Calculated properties

Crystal & Symmetry & Case & Method & Remark & Result \\
\hline
Hf2TlC MAX phase & - & - & r2SCAN & - & mean Bader charge (Hf) 1.67 e; mean Bader charge (Tl) -1.00 e; mean Bader charge (C) -2.33 e \\
Y2Cu2O2TeSe & P4mm & - & r2SCAN & signs depend on the cell's orientation & piezoelectric strain coefficient (d15) 6.9 pC/N; piezoelectric strain coefficient (d31) -0.4 pC/N; piezoelectric strain coefficient (d33) 2.2 pC/N \\
C22H16Cl2N6O4 & P-1, #2 & - & r2SCAN+SOC & - & valence spin splitting 0.00 meV; valence spin splitting coefficient α 0.00 eV Å; conduction spin splitting 0.00 meV; conduction spin splitting coefficient α 0.00 eV Å \\
Rb2CaZn2S4 & C2/m & In substituting for Zn, 1 in 8 & r2SCAN+rVV10 & - & theoretical widest gap near the Fermi level 1.567 eV; theoretical gap between filled and empty levels 0.408 eV \\
FeSnF6 & P-1, #2 & - & r2SCAN+U & - & mean Bader charge (Fe) 1.66 e; mean Bader charge (Sn) 2.86 e; mean Bader charge (F) -0.75 e \\
CuHgPO4 & C2/m, #12 & - & r2SCAN shifted to the HSE06 gap & - & refractive index at long wavelengths 1.92; electronic permittivity 3.67; refractive index at 589 nm 1.97; birefringence at long wavelengths 0.227; birefringence at 589 nm 0.257; Abbe number 20 \\
MoIr2Zn & P4/mmm, #123 & - & PET-OMat-S (machine-learned potential) & - & lowest optical phonon at the zone centre (negative if imaginary) 102.6 cm⁻¹ \\
rhombohedral NaRhO2(10-14)/chalcopyrite AgInTe2(001) heterointerface & - & - & r2SCAN+rVV10 with HSE06 band edges & - & valence offset (film less substrate) -1.08 eV; conduction offset (film less substrate) 1.37 eV \\
melt-quenched amorphous Co0.73Zr0.2Cr0.07 & - & - & r2SCAN & a learned potential made the glass & density 8.10 g/cm³ \\
Y2Rh5Zn2Ga & P4/mbm, #127 & - & r2SCAN & - & volume 16.2 Å³/atom \\
zincblende CdTe & F-43m, #216 & Te-site Sb (Sb_Te) & HSE06 & further charges may be stable & emission width at 300 K (electron capture at charge 0) 0.27 eV \\
BaPd2F11 & I4/mcm, #140 & - & r2SCAN & has imaginary modes; may be too low, without LO-TO splitting & highest phonon frequency 673 cm-1 \\
Ba5V3O12F apatite & - & O-site Cl (Cl_O), 12i position, fractional coordinates 0.09, 0.35, 0.58 & r2SCAN with HSE06 band edges & further charges may be stable & zero phonon line (hole capture at charge 0) 3.70 eV; relaxation energy (hole capture at charge 0) 1.03 eV; mean phonon energy (hole capture at charge 0) 73 meV; lower bound on the Huang Rhys factor (hole capture at charge 0) 14.2; classical barrier to nonradiative capture (hole capture at charge 0) 1.73 eV; emission peak if radiative (hole capture at charge 0) 2.67 eV \\
Ca3Sn2 & P4_32_12, #96 & - & r2SCAN & - & distance to the next valence band 0.00 eV \\
MnNpTiO6 & P-31c, #163 & - & r2SCAN+U & - & effective density of valence states at 300 K 5.4e+20 per cm³; distance to the next valence band of its spin 0.00 eV; distance to the valence top of the other spin 0.78 eV \\
ScMo2O7F & P2/c, #13 & - & r2SCAN & - & shear modulus 53.0 GPa; Young's modulus 138 GPa; Poisson ratio 0.30; density 4.25 g/cm³; hydrostatic bulk modulus 112 GPa; universal anisotropy index 0.89 \\
TlBi(SeO4)2 & R-3, #148 & - & HSE06 & - & theoretical least direct gap 4.60 eV; theoretical band gap with spin-orbit coupling 4.01 eV; theoretical least direct gap with spin-orbit coupling 4.01 eV \\
Zr3N2 & P-3m1 & - & r2SCAN & - & colour CIELAB (L*) 82; colour CIELAB (a*) -7; colour CIELAB (b*) 8; colour CIELAB (C*) 11 \\
wurtzite-derived Zn3WN4 & - & - & a hybrid's calculation of manganese's light (HSE06 ΔSCF on r2SCAN+U's structure, scaled to measurement) & - & energy of Mn²⁺'s emission 2.069 eV \\
Zn3O(SO4)2 & P2_1/m, #11 & Zn-site In (In_Zn), 2a site (0, 0, 0), most favorable growth conditions for the defect & r2SCAN with HSE06 band edges & - & formation energy with Fermi level at valence band top (charge +1) -2.21 eV; formation energy with Fermi level at valence band top (charge 0) 2.55 eV; formation energy with Fermi level at valence band top (charge -1) 6.44 eV \\
HfNiGa & P-62c, #190 & - & r2SCAN & - & states at the Fermi level 0.34 per eV per atom \\
Ba8AgAu3 & R-3m & - & r2SCAN+rVV10 & - & energy above hull 33 meV/atom; cohesive energy 3.10 eV/atom; density 5.18 g/cm³; formation energy with spin-orbit coupling -0.401 eV/atom \\
Ag2AuSnS4 & I-42m, #121 & - & r2SCAN & - & quadrupole coupling size (S) 16.8 MHz; highest NQR line (S) 8.88 MHz \\
Pt2CuAg & R3m, #160 & - & r2SCAN & - & unscreened plasma energy of free electrons 6.95 eV; least unscreened plasma energy over polarisations 4.89 eV; lowest plasmon 23.27 eV; plasmonic quality −ε1/ε2 at 633 nm 0.57; sunlight absorbed by an opaque piece 30 %; daylight through a 10 nm film 27 % \\